* orthorhombic Al$_7$Pd in Cmcm, no. 63: DFT-r2SCAN ΔE$_{hull}$ 80 meV per atom, cohesive energy of the solid 3.83 eV atom⁻¹, total DOS at the Fermi energy 0.33 per eV per atom, band value of the electronic specific heat coefficient 6.32 mJ/(mol K²), ρ 3.92 g/cm3
* MgFeCrO4 in P4122: r2SCAN+U heat capacity at constant volume (50 K) 7.0 J/(mol K), heat capacity at constant volume (100 K) 34.3 J/(mol K), heat capacity at constant volume (200 K) 93.1 J/(mol K), heat capacity at constant volume (298 K) 126.7 J/(mol K), heat capacity at constant volume (600 K) 160.3 J/(mol K), heat capacity at constant volume (1000 K) 169.4 J/(mol K)
* Ca5Al9 in R-3m: DFT-r2SCAN ΔE$_{hull}$ 11 meV per atom, cohesive energy of the solid 3.39 eV atom⁻¹, total DOS at the Fermi energy 0.45 per eV per atom, band value of the electronic specific heat coefficient 14.8 mJ/(mol K²), ρ 2.34 g/cm3
* RuGa2 in Fddd: DFT-PBEsol lowest zone-center optical phonon frequency (negative if imaginary) 79.17 cm-1, direction-averaged CLTE at 300 K 9.986 ppm/K, mode-averaged Grüneisen parameter at T = 300 K 1.929, heat capacity C$_p$ at 300 K 71.10 J/(mol K), standard entropy at 298.15 K 90.99 J/(mol K) [experiment: heat capacity = 72.15 J/(mol K) (polycrystal, 300 K, laser flash)]
* orthorhombic O$_8$Ru$_3$W in Immm, no. 71: PBEsol+DMFT coefficient of the T-linear term in the electronic heat capacity 22.93 mJ/(mol K²)
* monoclinic Ca$_2$LaTe$_4$Y in P2/m, no. 10: r2SCAN+rVV10 ΔE$_{hull}$ 43 meV per atom, cohesive energy of the solid 4.65 eV atom⁻¹, total DOS at the Fermi energy 0.46 per eV per atom, band value of the electronic specific heat coefficient 8.64 mJ/(mol K²), ρ 5.41 g/cm3, formation energy per atom including spin-orbit coupling -1.768 eV atom⁻¹
* Z-phase CrNTa, (100) biaxial strain, ε = +0.5%: PBEsol+DMFT coefficient of the T-linear term in the electronic heat capacity 2.700 mJ/(mol K²)
* rhombohedral CrTa$_2$V$_3$ in R$\bar{3}$m, no. 166: PBEsol+DMFT coefficient of the T-linear term in the electronic heat capacity 6.816 mJ/(mol K²)
* monoclinic Mg$_3$Pt$_4$Sc$_2$ in C2/m, no. 12: DFT-r2SCAN ΔE$_{hull}$ 54 meV per atom, cohesive energy of the solid 4.98 eV atom⁻¹, total DOS at the Fermi energy 0.30 per eV per atom, band value of the electronic specific heat coefficient 6.39 mJ/(mol K²), ρ 10.28 g/cm3, formation energy per atom including spin-orbit coupling -0.967 eV atom⁻¹
* orthorhombic AsRh in Pnma, no. 62: PBEsol+DMFT coefficient of the T-linear term in the electronic heat capacity 2.128 mJ/(mol K²)
* hexagonal La$_8$O$_{21}$Pd$_4$ in P6$_3$cm, no. 185: DFT-r2SCAN ΔE$_{hull}$ 10 meV per atom, cohesive energy of the solid 5.73 eV atom⁻¹, total DOS at the Fermi energy 0.58 per eV per atom, band value of the electronic specific heat coefficient 44.9 mJ/(mol K²), ρ 6.79 g/cm3
* monoclinic Ge$_2$Pt$_3$Sr in C2/m, no. 12: DFT-r2SCAN ΔE$_{hull}$ 50 meV per atom, cohesive energy of the solid 5.16 eV atom⁻¹, total DOS at the Fermi energy 0.39 per eV per atom, band value of the electronic specific heat coefficient 5.52 mJ/(mol K²), ρ 11.78 g/cm3, formation energy per atom including spin-orbit coupling -0.699 eV atom⁻¹
* monoclinic Sr$_2$Mn$_2$CP$_2$ in C2/m, No. 12: PBEsol+DMFT coefficient of the T-linear term in the electronic heat capacity 15.428 mJ/(mol K²)
* Ru2InSn in Fm-3m: DFT-r2SCAN ΔE$_{hull}$ 62 meV per atom, cohesive energy of the solid 4.65 eV atom⁻¹, total DOS at the Fermi energy 0.32 per eV per atom, band value of the electronic specific heat coefficient 3.00 mJ/(mol K²), ρ 11.08 g/cm3, formation energy per atom including spin-orbit coupling -0.080 eV atom⁻¹
* orthorhombic CNb$_3$Si in Cmcm, no. 63: DFT-r2SCAN phonon contribution to the entropy (T = 50 K) 4.5 J/(mol K), phonon contribution to the entropy (T = 100 K) 24.5 J/(mol K), phonon contribution to the entropy (T = 200 K) 70.5 J/(mol K), phonon contribution to the entropy (T = 298 K) 108.5 J/(mol K), phonon contribution to the entropy (T = 600 K) 186.5 J/(mol K), phonon contribution to the entropy (T = 1000 K) 248.0 J/(mol K)
* monoclinic Ga$_3$Sr$_3$Zn$_8$ in C2/m, no. 12: DFT-r2SCAN ΔE$_{hull}$ 78 meV per atom, cohesive energy of the solid 2.12 eV atom⁻¹, total DOS at the Fermi energy 0.36 per eV per atom, band value of the electronic specific heat coefficient 12.0 mJ/(mol K²), ρ 5.92 g/cm3
* CeNpSbN2 in I4mm: DFT-r2SCAN ΔE$_{hull}$ 2 meV per atom, cohesive energy of the solid 5.54 eV atom⁻¹, total DOS at the Fermi energy 0.62 per eV per atom, band value of the electronic specific heat coefficient 7.30 mJ/(mol K²), ρ 8.74 g/cm3, formation energy per atom including spin-orbit coupling -1.468 eV atom⁻¹
* orthorhombic AgMo$_3$ in Cmmm, no. 65: DFT-PBEsol lowest zone-center optical phonon frequency (negative if imaginary) 27.12 cm-1, direction-averaged CLTE at 300 K 7.947 ppm/K, mode-averaged Grüneisen parameter at T = 300 K 2.078, heat capacity C$_p$ at 300 K 97.60 J/(mol K), standard entropy at 298.15 K 134.52 J/(mol K)
* MnP-type PdSi in Pnma: PBEsol+DMFT coefficient of the T-linear term in the electronic heat capacity 1.096 mJ/(mol K²)
* orthorhombic B$_2$CrMn in Amm2, no. 38: DFT-r2SCAN ΔE$_{hull}$ 11 meV per atom, cohesive energy of the solid 5.21 eV atom⁻¹, total DOS at the Fermi energy 0.30 per eV per atom, band value of the electronic specific heat coefficient 2.80 mJ/(mol K²), ρ 6.37 g/cm3
* rhombohedral CaCuNiZn in R3m, no. 160: DFT-r2SCAN ΔE$_{hull}$ 32 meV per atom, cohesive energy of the solid 3.21 eV atom⁻¹, total DOS at the Fermi energy 0.48 per eV per atom, band value of the electronic specific heat coefficient 4.48 mJ/(mol K²), ρ 5.19 g/cm3
* Ga2MoO6 in P42/mnm: r2SCAN, harmonic r2SCAN first phonon gap ω$_{top}$/ω$_{bottom}$ (no gap = 1) 1.01, zero-point vibrational energy (ZPVE) from the r2SCAN meta-GGA 70.8 meV per atom, r2SCAN vibrational entropy at 298 K 159.3 J/(mol K)
* hexagonal CoGeNb in P6$_3$mc, no. 186: PBEsol+DMFT coefficient of the T-linear term in the electronic heat capacity 2.316 mJ/(mol K²)
* cubic GaRh in P2$_1$3, no. 198: PBEsol+DMFT coefficient of the T-linear term in the electronic heat capacity 0.804 mJ/(mol K²)
* orthorhombic As$_3$Ni$_2$Sr$_3$ in Cmcm, no. 63: DFT-r2SCAN ΔE$_{hull}$ 92 meV per atom, cohesive energy of the solid 3.82 eV atom⁻¹, total DOS at the Fermi energy 0.33 per eV per atom, band value of the electronic specific heat coefficient 6.24 mJ/(mol K²), ρ 5.46 g/cm3
* Nb4Mo3Rh in Pmmm: DFT-r2SCAN ΔE$_{hull}$ 11 meV per atom, cohesive energy of the solid 6.22 eV atom⁻¹, total DOS at the Fermi energy 0.65 per eV per atom, band value of the electronic specific heat coefficient 12.32 mJ/(mol K²), ρ 9.59 g/cm3
* CoNiCu in I4mm: PBEsol+DMFT coefficient of the T-linear term in the electronic heat capacity 56.58 mJ/(mol K²)
* orthorhombic ordered Ga$_{0.5}$Al$_{0.5}$As in Pmm2, no. 25: DFT-PBEsol lowest zone-center optical phonon frequency (negative if imaginary) 60.25 cm-1, direction-averaged CLTE at 300 K 4.572 ppm/K, mode-averaged Grüneisen parameter at T = 300 K 0.590, heat capacity C$_p$ at 300 K 45.42 J/(mol K), standard entropy at 298.15 K 61.48 J/(mol K)
* Cu2NiSn in P4/mmm, -1.5% uniaxial strain along [110]: PBEsol+DMFT coefficient of the T-linear term in the electronic heat capacity 4.348 mJ/(mol K²)
* tetragonal CrHf$_2$Ni$_9$ in P4/mmm, no. 123: DFT-r2SCAN ΔE$_{hull}$ 47 meV per atom, cohesive energy of the solid 5.13 eV atom⁻¹, total DOS at the Fermi energy 0.63 per eV per atom, band value of the electronic specific heat coefficient 17.8 mJ/(mol K²), ρ 10.74 g/cm3, formation energy per atom including spin-orbit coupling -0.292 eV atom⁻¹
* V2PdC in P63/mmc: r2SCAN+DMFT at 600 K with a fixed double counting magnetic-ion character at the poorer band edge in DMFT, set to 0 if gapless or if a wide band determines the gap 0.00 %, electronic heat capacity coefficient by DMFT 9.56 mJ/(mol K²)
* trigonal Al$_2$AuHf$_2$Ni$_3$ in P3m1, no. 156: DFT-r2SCAN ΔE$_{hull}$ 2 meV per atom, cohesive energy of the solid 5.31 eV atom⁻¹, total DOS at the Fermi energy 0.23 per eV per atom, band value of the electronic specific heat coefficient 4.32 mJ/(mol K²), ρ 10.73 g/cm3, formation energy per atom including spin-orbit coupling -0.664 eV atom⁻¹